Experimental results

C8H16Au2CoN8O8 (P-1, Z = 1, 293 K, diffraction) by measurement -> unit cell volume 538.8 Å³, or 12.53 Å³ per atom
MnNi2Sn (Fm-3m, 16 atoms per cell, diffraction) by measurement -> unit cell volume 221.7 Å³, or 13.85 Å³ per atom
Cs2KSmCl6 (elpasolite (cubic K2NaAlF6 type), Fm-3m, Z = 4, powder X-ray diffraction) by measurement -> unit cell volume 1410 Å³, or 35.25 Å³ per atom
CoCl2 (R-3m, hexagonal axes, 9 atoms per cell, diffraction) by measurement -> unit cell volume 189.5 Å³, or 21.06 Å³ per atom
Bi2Pd (C2/m, Z = 4, diffraction) by measurement -> unit cell volume 299.4 Å³, or 24.95 Å³ per atom
C4H11PO6N2 (P21, 48 atoms per cell, 295 K, diffraction) by measurement -> unit cell volume 460.1 Å³, or 9.59 Å³ per atom
LaB2Ir3 (P6/mmm, 6 atoms per cell, diffraction) by measurement -> unit cell volume 82.91 Å³, or 13.82 Å³ per atom
CaTiO3 (perovskite (E2_1), Pm-3m, 5 atoms per cell, indexed as cubic perovskite type) by measurement -> unit cell volume 55.31 Å³, or 11.06 Å³ per atom
N2H8PO3F (Pna21, Z = 4, 307 K, diffraction) by measurement -> unit cell volume 543.3 Å³, or 9.05 Å³ per atom
Ti2O3 (corundum, R-3c, hexagonal axes, Z = 6, 298 K) by measurement -> unit cell volume 313.2 Å³, or 10.44 Å³ per atom
Na2CuSi4O10 (P-1, 34 atoms per cell, diffraction) by measurement -> unit cell volume 427.6 Å³, or 12.58 Å³ per atom
SiO2 (tridymite, hexagonal HC, P63/mmc, 12 atoms per cell, high-temperature form, exists above 465 C) by measurement -> unit cell volume 182.6 Å³, or 15.22 Å³ per atom
(NH4)H2PO4 (KH2PO4 type, I-42d, Z = 4) by measurement -> unit cell volume 423 Å³, or 8.81 Å³ per atom
Si (cubic, Fd-3m, 8 atoms per cell) by measurement -> unit cell volume 160.1 Å³, or 20.01 Å³ per atom
C6H5O3 (P-1, 28 atoms per cell, 293 K, diffraction) by measurement -> unit cell volume 301.9 Å³, or 10.78 Å³ per atom
CrSb (NiAs type, P63/mmc, Z = 2) by measurement -> unit cell volume 80.35 Å³, or 20.09 Å³ per atom
FeSb2 (Pnnm, Z = 2, diffraction) by measurement -> unit cell volume 125.6 Å³, or 20.94 Å³ per atom
V (bcc, Im-3m, 2 atoms per cell) by measurement -> unit cell volume 28.09 Å³, or 14.05 Å³ per atom
Na3AuS2 (R-3c, hexagonal axes, Z = 6, diffraction) by measurement -> unit cell volume 839 Å³, or 23.31 Å³ per atom
Mo3Ga (A15, Pm-3n, 8 atoms per cell) by measurement -> unit cell volume 120.6 Å³, or 15.07 Å³ per atom
In2S3 (R-3c, hexagonal axes, Z = 6, diffraction) by measurement -> unit cell volume 655 Å³, or 21.83 Å³ per atom
BiSeBr (Pnma, Z = 4, powder XRD) by measurement -> unit cell volume 353.5 Å³, or 29.46 Å³ per atom
KTb(MoO4)2 (orthorhombic layered, Pbcn, 48 atoms per cell, single crystal, 100 K, Pbcn setting, single-crystal XRD) by measurement -> unit cell volume 735.9 Å³, or 15.33 Å³ per atom
Ba3Cr2WO9 (hexagonal BaTiO3 type, P63/mmc, Z = 2) by measurement -> unit cell volume 409.5 Å³, or 13.65 Å³ per atom
CsTaB2O6 (Pmn21, 20 atoms per cell, diffraction) by measurement -> unit cell volume 288.1 Å³, or 14.41 Å³ per atom
Y2Ir2O7 (pyrochlore, Fd-3m, Z = 8, ceramic, XRD Rietveld refinement) by measurement -> unit cell volume 1061 Å³, or 12.06 Å³ per atom
Mn2Cu3H24O12F12 (P-1, Z = 1, diffraction) by measurement -> unit cell volume 466.6 Å³, or 8.80 Å³ per atom
CeAl2 (Fd-3m, 24 atoms per cell, single crystal, X-ray powder diffraction) by measurement -> unit cell volume 524.8 Å³, or 21.87 Å³ per atom
ZrRh3 (Pm-3m, 4 atoms per cell, diffraction) by measurement -> unit cell volume 60.56 Å³, or 15.14 Å³ per atom
TlTmS2 (alpha-NaFeO2 type, R-3m, hexagonal axes, 12 atoms per cell) by measurement -> unit cell volume 313.6 Å³, or 26.13 Å³ per atom
Ni3Sn (DO19, P63/mmc, Z = 2) by measurement -> unit cell volume 102.8 Å³, or 12.84 Å³ per atom
USiO4 (coffinite, I41/amd, 24 atoms per cell) by measurement -> unit cell volume 306.4 Å³, or 12.77 Å³ per atom